Calculated properties

r²SCAN gives Ti2VC2 in Cmcm a plasma frequency of 2.68 eV, a rms Fermi velocity of 2.46 ×10⁵ m/s, a resistivity times mean free path of 18.2 ×10⁻¹⁶ Ω m², a lowest plasma frequency of 2.56 eV, a highest plasma frequency of 2.88 eV and a resistivity times mean free path along best axis of 15.5 ×10⁻¹⁶ Ω m².
PBEsol+DMFT gives LiMoPO in No. 51 a largest lasting moment of a d shell in the paramagnet of 0.649 μB, a largest instantaneous moment of a d shell of 1.849 μB and a mass enhancement of the quasiparticles of 1.609.
r²SCAN+rVV10 gives CuCdSnGeSiAs5 in No. 1 a volume of 24 Å³/atom.
r²SCAN+rVV10 gives CoVTe2 in Cmce a calculated band gap with spin-orbit coupling of 0.00 eV.
r²SCAN with HSE06 band edges predicts that a calcium monovacancy in CaZr2TeO8 in No. 65 (remark: further charges may be stable) has a transition level above valence band (+2/0) of 0.71 eV, a transition level below conduction band (+2/0) of 3.23 eV, a transition level above valence band (-1/-2) of 1.39 eV and a transition level below conduction band (-1/-2) of 2.55 eV.
PBEsol+D3(BJ)+SOC predicts that ordered CsLi2As0.5Sb0.5 in No. 25 has an elastic Debye temperature of 200.3 K.
r²SCAN predicts that LiLa3GeS7 in P63 has a volume of 23 Å³/atom.
DD-RSH-CAM gives a substitutional silicon impurity at the gallium site in AgMgGaF6 in No. 163 (remark: further charges may be stable) a transition level above valence band (+1/-1) of 7.74 eV and a transition level below conduction band (+1/-1) of 0.89 eV.
As measured, BaTiO3 (P4mm) has a volume of 12.81 Å³/atom (298 K, diffraction). WC predicts that tetragonal BaTiO3 in P4mm has a volume of 13 Å³/atom.
r²SCAN+rVV10 with HSE06 band edges predicts that a substitutional nitrogen impurity at the sulfur site in Sb2Te2S in No. 166 (in the growth that favours it most) has a formation energy with Fermi level at valence band top (charge 0) of 2.79 eV and a formation energy with Fermi level at valence band top (charge -1) of 2.79 eV.
r²SCAN+U predicts that Mg14ZnCrO16 in Pmmm has a nearest neighbours (Mg–O) of 2.01 Å, a nearest neighbours (Cr–O) of 2.08 Å and a nearest neighbours (Zn–O) of 2.09 Å.
r²SCAN+rVV10 gives Zn2SiTe4 in No. 121 an energy above hull of 13 meV/atom, a cohesive energy of 2.93 eV/atom, a density of 5.33 g/cm³ and a formation energy with spin-orbit coupling of -0.320 eV/atom.